The V(O) defect in Te₄O₉ in R3̄, No. 148 (18f site at (0.02, 0.17, 0.26)) was studied in r2SCAN+rVV10 with HSE06 band edges (remark: further charges may be stable), where its zero phonon line (electron capture at charge +2) equals 1.85 eV, its relaxation energy (electron capture at charge +2) equals 1.22 eV, its mean phonon energy (electron capture at charge +2) equals 53 meV, its lower bound on the Huang Rhys factor (electron capture at charge +2) equals 23.2 and its classical barrier to nonradiative capture (electron capture at charge +2) equals 0.08 eV.

Within PBEsol, AgInCl₄ in I4̄, No. 82 (under 6 GPa) is found to have a lowest optical phonon at the zone centre (negative if imaginary) of 33.38 cm⁻¹, a mean electronic relative permittivity of 4.195 and a long-wavelength refractive index (mean over directions) of 2.048.

Within r2SCAN+rVV10, In2Nb3S6 in R32 (remark: metallic, and in good metals electrons carry most of the heat) is found to have a bulk over shear modulus of 1.26, a longitudinal sound speed of 3.94 km/s, a transverse sound speed of 2.45 km/s, a mean sound speed of 2.70 km/s, a Debye temperature of 289 K and a minimum lattice thermal conductivity of 0.64 W/(m K).

Within PBEsol with spin–orbit coupling, BaSn5 in P6/mmm is found to have a plasma energy of 6.1 eV, a root mean square Fermi speed of 0.97 ×10⁶ m/s, a coupling weighted logarithmic mean phonon energy of 6.9 meV, a coupling weighted root mean square phonon energy of 8.6 meV, a lambda times mean square phonon energy of 61 meV² and a phonon energy below which half of lambda lies of 6.0 meV.

Within r2SCAN, K₃Tl₃PtO₈ in R3̄m, No. 166 is found to have a nearest neighbours (Pt–O) of 2.03 Å, a nearest neighbours (Tl–O) of 2.29 Å and a nearest neighbours (K–O) of 2.70 Å.

Within r2SCAN with HSE06 band edges, the F(O) defect in Ba₈Al₁₀O₅(BO₃)₁₂ in P1̄, No. 2 (Wyckoff 2i, x = 0.06, y = 0.29, z = 0.87, growth conditions giving the defect its lowest formation energy) is found to have a formation energy with Fermi level at valence band top (charge +1) of -2.63 eV, a formation energy with Fermi level at valence band top (charge 0) of 2.73 eV and a formation energy with Fermi level at valence band top (charge -1) of 6.75 eV.

WMoSe4 in Cmm2 was studied in r2SCAN+rVV10, where its hole density of states mass equals 0.97 m_e, its effective density of valence states at 300 K equals 2.4e+19 per cm³ and its distance to the next valence band equals 0.68 eV.

CsNiCl₃(112̄0) in P6₃/mmc, No. 194 (outermost layer Cl, subsurface CsNiCl) was studied in r2SCAN+U+rVV10, where its moment within spheres of topmost atoms (Ni) equals 1.67 μB.

Sr₄CaTe₅ in I4/mmm, No. 139 was studied in r2SCAN with spin–orbit coupling, where its undoped Seebeck coefficient (a, 900 K) equals -313 μV/K.

Pd5Ni in C2/m was studied in PBEsol+DMFT, where its largest lasting moment of a d shell in the paramagnet equals 0.808 μB and its largest instantaneous moment of a d shell equals 1.052 μB.

PdCuGe in C2/m, No. 12 was studied in r2SCAN, where its permittivity at 633 nm (ε1) equals -7.4 and its permittivity at 633 nm (ε2) equals 21.

Within r2SCAN, Hf2Zr4Pb3C4 in P-6m2 is found to have a volume of 18 Å³ per atom.

Within r2SCAN, melt-quenched amorphous Si₀.₅₇Al₀.₃K₀.₁₃O₁.₆₅₅ (remark: a learned potential made the glass) is found to have a static dielectric constant of 5.31.

Measurements on Tl2Te3 (Cc) find a volume of 32.91 Å³/atom (diffraction). Within r2SCAN, Tl2Te3 in C2/c is found to have a volume of 35 Å³ per atom.

Bi2CoAlO6 in R3 was studied in r2SCAN+rVV10, where its calculated least direct gap equals 1.71 eV.

Within phonons alone in r2SCAN, at 300 K, LiTi₈C₇O₂ in P3̄m1, No. 164 (spin-orbit: if heavy) is found to have a phonon-limited resistivity at 300 K of 47.38 μΩ cm and a mean free path of electrons at 300 K in r2SCAN, with any correction for spin-orbit coupling of 6.3 nm.

Within r2SCAN+rVV10, Mg₂Al₂Se₄S in P3̄m1, No. 164 is found to have a volume of 22 Å³ per atom.

FrKAuSb in P2₁/m, No. 11 was studied in HSE06, where its calculated band gap equals 1.0 eV.

InGaPBi in P3m1, No. 156 (in the InGaPSb lattice) was studied in SevenNet-l3i5 (machine-learned potential) (remark: without LO-TO splitting), where its highest zone-center phonon frequency equals 364 cm⁻¹.

LaPdAu2 in Pmmn was studied in r2SCAN, where its electrons per atom (filled shells, Au 5d) equals 9.6 and its band centre from the Fermi level (filled shells, Au 5d) equals -4.59 eV.

SrO₂ in Cmcm, No. 63 was studied in MGGAC, where its calculated band gap equals 3.3 eV.

Within r2SCAN, Mg8Pd2In in C2/m is found to have a states at the Fermi level per eV per atom of its element (Pd 4d) of 0.066, a states at the Fermi level per eV per atom of its element (In 5s) of 0.068 and a states at the Fermi level per eV per atom of its element (In 5p) of 0.52.

Within rMS-RPBEl, alpha-B in R3̄m, No. 166 (-1.5% uniaxial strain parallel to [112̄0]) is found to have an energy relative to the unstrained cell of 2.454 meV/atom and a uniaxial stress, positive in tension of -7.113 GPa.

Sc₆Au₂ON in Fm3̄m, No. 225 was studied in r2SCAN, where its field gradient Vzz (Sc) equals -3.25 ×10²¹ V/m², its field gradient's asymmetry (Sc) equals 0.00, its quadrupole coupling size (Sc) equals 17.3 MHz, its highest NQR line (Sc) equals 3.70 MHz, its field gradient Vzz (Au) equals 0.00 ×10²¹ V/m² and its field gradient Vzz (O) equals 0.00 ×10²¹ V/m².

Within r2SCAN+rVV10 with HSE06 band edges, In(101) deposited on LiGaO₂(010) (β-NaFeO2 type) is found to have an electron barrier of 1.45 eV.

Within r2SCAN+rVV10, SrVP in P4/nmm, No. 129 is found to have a nearest neighbours (V–P) of 2.44 Å and a nearest neighbours (Sr–P) of 3.06 Å.

Cs₅LiSbAs in R3m, No. 160 was studied in PET-OMat-S (machine-learned potential), where its volume equals 45 Å³ per atom.

SrPdSb2O6 in R3 was studied in r2SCAN, where its hole mass (harmonic mean over directions) equals 4.516 m_e.

Within r2SCAN, Ba₃In₄Al₂ in C2/m, No. 12 is found to have a unscreened plasma energy of free electrons of 2.83 eV, a least unscreened plasma energy over polarisations of 1.66 eV, a lowest plasmon of 9.82 eV, a sunlight absorbed by an opaque piece of 54 %, a daylight through a 10 nm film of 42 % and a width of hyperbolic range of 0.00 eV.

Within PBEsol, Si2GeO6 in Cm is found to have a static dielectric constant of 10.

Within r2SCAN+rVV10, SrCaN in P21/m is found to have an interband ε2 (0.5 eV) of 0.24, an interband ε2 (0.75 eV) of 0.15, an interband ε2 (1 eV) of 0.17, an interband ε2 (1.25 eV) of 0.16, an interband ε2 (1.5 eV) of 0.30 and an interband ε2 (2 eV) of 3.2.

ZnCoS2 in I-42d was studied in r2SCAN+rVV10, where its shear modulus equals 35 GPa and its Young's modulus equals 91 GPa.